Computed values

layered perovskite Ta2SrK2O7, at p = 3 GPa | r2SCAN | atomic volume 14 Å³ per atom; vs measured: Ta2SrK2O7 (I4/mmm) at ambient pressure: volume 14.42 Å³/atom (diffraction)
Ga2CaI8 [#12] | r2SCAN+rVV10 | atomic volume 43 Å³ per atom
Ta3H2 [#66] | r2SCAN+rVV10 | atomic volume 12 Å³ per atom
Ti3TaC2Si2 [#25] | PBEsol | atomic volume 13 Å³ per atom
Cu5Ag2 [#139] | PBEsol | atomic volume 13 Å³ per atom
W [#227], ε_biax = +1.5% in the (001) plane | PET-OMat-S (machine-learned potential) | atomic volume 17 Å³ per atom; vs measured: unstrained W (Im-3m): volume 15.85 Å³/atom (298 K, diffraction)
VRb2Se3 [#69] | r2SCAN+rVV10 | atomic volume 37 Å³ per atom
Al2Cr3MoC2 [#156] | AM05 | atomic volume 11 Å³ per atom
Cu9Mn3Tb2P7 [#174] | r2SCAN | atomic volume 14 Å³ per atom; vs measured: volume 14.40 Å³/atom (173 K, diffraction)
NdCe2Rb3S6 [#12] | r2SCAN+rVV10 | atomic volume 29 Å³ per atom
SrPd2GaSn [P4/nmm] | r2SCAN | atomic volume 22 Å³ per atom
Y3HgSe2 [Immm] | r2SCAN | atomic volume 25 Å³ per atom
K2MgH3F [Immm], +1% biaxial strain in the (001) plane | PBEsol | atomic volume 16 Å³ per atom
In4Zr3Sc [#123] | r2SCAN | atomic volume 22 Å³ per atom
Pb3Bi2Te6 [R-3m] | r2SCAN+rVV10 | atomic volume 35 Å³ per atom
TlCdO5P [#15] | r2SCAN | atomic volume 13 Å³ per atom
U4Ir7Be6 [Im-3m] | r2SCAN | atomic volume 15 Å³ per atom
PbN2I2 [#12] | r2SCAN+rVV10 | atomic volume 35 Å³ per atom
GaBiO4 [Cmmm] | LDA | atomic volume 12 Å³ per atom
InAl2P2As [I-4m2], -3.6% uniaxial strain along [110] | PBEsol | atomic volume 23 Å³ per atom
TaSiO4 [#143] | r2SCAN | atomic volume 14 Å³ per atom
TiNb2N3 [#71], ε_biax = -1.5% in the (100) plane | r2SCAN+D3(BJ) | atomic volume 10 Å³ per atom
C14H6AgN7O3 [Cm] | r2SCAN+rVV10 | atomic volume 12 Å³ per atom; vs measured: volume 12.34 Å³/atom (160 K, diffraction)
elpasolite YNaCs2F6 [#225] | WC | atomic volume 18 Å³ per atom
FeMoP2 [#194] | r2SCAN | atomic volume 13 Å³ per atom
MnAu2In [Pmmm] | SevenNet-0 (machine-learned potential) | atomic volume 18 Å³ per atom
W2Rh4CuNi [P4/mmm], 1 + 1 superlattice | PBEsol | atomic volume 13 Å³ per atom
W3TaHf4Si4 [#121] | r2SCAN | atomic volume 17 Å³ per atom
LaBaSb2Se6 [#14] | r2SCAN+rVV10 | atomic volume 28 Å³ per atom
GaAu2Zn [#194], at p = 10 GPa | vdW-DF3-opt2 | atomic volume 16 Å³ per atom
Ce4LiOS6 [#186] | r2SCAN | atomic volume 21 Å³ per atom
Cu4ScMg [#216] | PET-OMat-S (machine-learned potential) | atomic volume 15 Å³ per atom